Calculations on KTaN2 in R-3m, no. 166 with PBE yield a ΔE_f of -0.79 eV atom⁻¹.
Calculations on Ca5Tl4F2 in I4/mmm, no. 139 with r2SCAN+rVV10 yield a ΔE_f of -1.54 eV atom⁻¹.
With r²SCAN, we obtain for Cs2CuBeF6 in P-1 a ΔE_f of -2.86 eV atom⁻¹.
Calculations on W2Mn3B5 in Cmcm, no. 63 with r²SCAN yield a ΔE_f of -0.41 eV atom⁻¹.
With r²SCAN, we obtain for SrPd2As2 in I4/mmm, no. 139 a ΔE_f of -0.84 eV atom⁻¹.
With HSE06, we obtain for CsMnTe2 in I-4m2, no. 119 a ΔE_f of -0.73 eV atom⁻¹.
With PBE, we obtain for K2ZrSe3 in C2/m, no. 12 a ΔE_f of -1.35 eV atom⁻¹.
With r²SCAN, we obtain for Ta7Ru6B8 in P6/m, no. 175 a ΔE_f of -0.71 eV atom⁻¹.
Calculations on full-Heusler Ni2ZrIn with PBE yield a ΔE_f of -0.42 eV atom⁻¹.
With PBE, we obtain for CrPd3Zn2 in P4/mmm, no. 123 a ΔE_f of -0.38 eV atom⁻¹.
With r²SCAN, we obtain for Sr2(HF2)F5 in P-3m1, no. 164 a ΔE_f of -2.78 eV atom⁻¹.
With r2SCAN+U, we obtain for Cs4Mn2PdF12 in I41/amd a ΔE_f of -2.77 eV atom⁻¹.
Calculations on Li3LuO3 in P21/c with HSEsol yield a ΔE_f of -2.59 eV atom⁻¹.
With r²SCAN, we obtain for MnPdSi in P-62m, no. 189 a ΔE_f of -0.53 eV atom⁻¹.
With r²SCAN, we obtain for ThNiP in Immm, no. 71 a ΔE_f of -1.11 eV atom⁻¹.
With r2SCAN+rVV10, we obtain for LiAg2TaTe4 in I222, no. 23 a ΔE_f of -0.36 eV atom⁻¹.
When TlCu2Te2 (I4/mmm) is measured, the formation enthalpy is -94.31 kJ/mol (298 K, EMF of concentration cells). With r²SCAN, we obtain for TlCu2Te2 in I4/mmm, no. 139 a ΔE_f of -0.20 eV atom⁻¹.
With r2SCAN+D4, we obtain for ThGeTe in I4/mmm a ΔE_f of -1.15 eV atom⁻¹.
With r2SCAN+D3, we obtain for Sr2CdBr2Cl4 in C2 a ΔE_f of -2.20 eV atom⁻¹.
Experiment gives Na2WO4 (cubic, Fd-3m) a formation enthalpy of -1541.8 kJ/mol (298 K). With r²SCAN, we obtain for Na2WO4 in Fddd, no. 70 a ΔE_f of -2.29 eV atom⁻¹.
Calculations on TaSe2Cl2 in C2/m, no. 12 with r2SCAN+rVV10 yield a ΔE_f of -1.10 eV atom⁻¹.
With HSE06, we obtain for CaZn3O4 in I-42m, no. 121 a ΔE_f of -1.84 eV atom⁻¹.
Calculations on Pb2SnSe2Te in I4/mmm, no. 139 with PET-MAD-S 1.6 (machine-learned potential) yield a ΔE_f of -0.54 eV atom⁻¹.
With HSE06, we obtain for CaZnSi in F-43m, no. 216 a ΔE_f of -0.21 eV atom⁻¹.
Calculations on Cs2MgI2Cl4 in P4/mmm with r2SCAN+rVV10 yield a ΔE_f of -1.79 eV atom⁻¹.
With PBEsol, we obtain for HfSiC2 in P-4m2, no. 115 a ΔE_f of 0.01 eV atom⁻¹.
With r2SCAN+rVV10, we obtain for BaNb2Te4 in Pmm2, no. 25 a ΔE_f of -0.86 eV atom⁻¹.
Calculations on LaNiZn in Pnma, no. 62 with PBE yield a ΔE_f of -0.38 eV atom⁻¹.
With r²SCAN, we obtain for SrMo2As2 in I4/mmm, no. 139 a ΔE_f of -0.57 eV atom⁻¹.
With r²SCAN, we obtain for K4CrAgAs3 in P21/m, no. 11 a ΔE_f of -0.47 eV atom⁻¹.
Calculations on Li6NBr3 in C2/m, no. 12 with PBE yield a ΔE_f of -1.14 eV atom⁻¹.
Calculations on LiRu2B2 in P4/mbm, no. 127 with PBEsol yield a ΔE_f of -0.34 eV atom⁻¹.